Simulation summary

According to r²SCAN, hexagonal SrPd₃CuB (space group P6/mmm, hexagonal) has a mean atomic volume of 16.1 Å³/atom.
At the r2SCAN shifted to the HSE06 gap level, Rb2Th(BO3)2 (space group R-3m) shows a n∞ of 1.69, an optical permittivity ε_opt of 2.85, a refractive index at 589 nm of 1.70, a double refraction at long wavelengths of 0.069, a Δn at 589 nm of 0.074 and an Abbe value of 57.
According to PET-MAD-S 1.6 (machine-learned potential), cubic Cu₂Se (space group Pn3̄m, cubic) (remark: without LO-TO splitting) has a maximum zone-center phonon frequency (no LO-TO splitting) of 325 cm⁻¹.
According to r2SCAN+rVV10, trigonal ordered HgTe₀.₂Se₀.₈ (space group P3m1, trigonal) has a bulk modulus of 50 GPa.
According to r²SCAN, tetragonal CaNi₂As₂ (space group I4/mmm, tetragonal) has a computed Eg of 0.00 eV. When it is measured, the band gap is 0 eV (a metal, no gap).
According to r2SCAN+U, cubic LaCu₃Ta₂Tc₂O₁₂ (space group Pn3̄, cubic) has a mean atomic volume of 11.3 Å³/atom.
At the r²SCAN level, the (100) surface of Al4SnSb2Se (space group I-42m) shows a γ_surf of 0.68 J/m².
At the r2SCAN+rVV10 level, a-Si₀.₆₃₄B₀.₀₈₅C₀.₂₈:H (18 at.% H, mass density 1.902 g cm⁻³) (remark: a learned potential made the glass) shows a vibrational specific heat (harmonic, T = 500 K) of 1.07 J/g·K and a vibrational specific heat (harmonic, T = 600 K) of 1.13 J/g·K.
At the r2SCAN+rVV10 level, triclinic C₁₃H₁₅N₃O₂S (space group P1̄, triclinic) shows an elastic modulus c45 of 2.0 GPa, an elastic modulus c46 of 2.1 GPa and an elastic modulus c56 of 0.9 GPa.
At the r²SCAN level, monoclinic La₄Ti₃O₁₂ (space group P2₁/c, monoclinic) shows a ρ of 5.91 g/cm3, an energy relative to competing phases of 51 meV atom⁻¹ and an energy of cohesion of 6.97 eV/atom.
At the r²SCAN level, the (001) tetragonal UAsP surface (space group P4/nmm, tetragonal) (outermost layer P, subsurface U) shows an electron work function of 4.88 eV.
At the rVV10 level, a two-dimensional crystal of orthorhombic TaNi₂Te₂ (space group Pnma, orthorhombic) (2 layers thick) shows an electron work function of 4.46 eV.
According to r2SCAN with hybrid band edges, amorphous B0.5Ba0.5O0.91N0.23 on GaN (remark: a learned potential made the glass) has a valence band offset (semiconductor relative to the insulator) of 0.062 eV.
At the HSEsol level, hexagonal MgSc₂N (space group P6₃/mmc, hexagonal) (remark: doubtful: the k-mesh, or the interpolation on it, may be too coarse) shows a density of states N(E) averaged over approximately EF ± 0.2 eV of 0.730 states/eV per atom.
At the r²SCAN level, triclinic Cs₃Al₃OSe₄S (space group P1̄, triclinic) shows a bulk modulus of 15 GPa.
At the r²SCAN level, Ca3Ga3Ge3O14 (space group P321) (remark: metallic, and in good metals electrons carry most of the heat) shows a Pugh's ratio B/G of 3.01, a vl of 6.01 km/s, a shear sound velocity of 2.88 km/s, a Debye-averaged speed of sound of 3.24 km/s, a characteristic Debye temperature Θ of 417 K and a κL,min of 1.2 W m-1 K-1.